composition & method & unit cell volume \\
\hline
CuBr (cF8, F-43m, Z = 4) & experiment & 185.2 Å³, or 23.15 Å³ per atom \\
TeO2 (P41212, 12 atoms per cell, diffraction) & experiment & 176 Å³, or 14.67 Å³ per atom \\
C9H10ClFO2S (P-1, 48 atoms per cell, 298 K, diffraction) & experiment & 522.3 Å³, or 10.88 Å³ per atom \\
SrV2O6 (Pnma, Z = 4, diffraction) & experiment & 449.6 Å³, or 12.49 Å³ per atom \\
Na3Pr14Ru6O36 (R-3c, hexagonal axes, Z = 6, 294 K, diffraction) & experiment & 4564 Å³, or 12.89 Å³ per atom \\
B3Ru7 (D10_2 (Fe3Th7 type), P63mc, Z = 2) & experiment & 227.5 Å³, or 11.38 Å³ per atom \\
NaCl (Fm-3m, 8 atoms per cell, diffraction) & experiment & 177.5 Å³, or 22.19 Å³ per atom \\
PdBi2 (body-centred tetragonal beta phase, I4/mmm, 6 atoms per cell) & experiment & 146.7 Å³, or 24.46 Å³ per atom \\
CaHCl (PbFCl type, P4/nmm, Z = 2) & experiment & 101.8 Å³, or 16.96 Å³ per atom \\
BaAl2O4 (hexagonal P6_322, P6322, Z = 2) & experiment & 207.5 Å³, or 14.82 Å³ per atom \\
NaOsO3 (Pnma, 20 atoms per cell, synchrotron powder XRD) & experiment & 217.5 Å³, or 10.87 Å³ per atom \\
PbF2 (cubic, Fm-3m, Z = 4, single crystal) & experiment & 210.8 Å³, or 17.56 Å³ per atom \\
Fe3GeTe2 (layered hexagonal, P63/mmc, Z = 2) & experiment & 225.3 Å³, or 18.77 Å³ per atom \\
LuAgO2 (R-3m, hexagonal axes, Z = 3, powder XRD) & experiment & 187 Å³, or 15.59 Å³ per atom \\
K2NaCrF6 (Fm-3m, 40 atoms per cell, single crystal, 293 K, single-crystal X-ray diffraction) & experiment & 566.6 Å³, or 14.17 Å³ per atom \\
ZnCO3 (R-3c, hexagonal axes, Z = 6, diffraction) & experiment & 281.7 Å³, or 9.39 Å³ per atom \\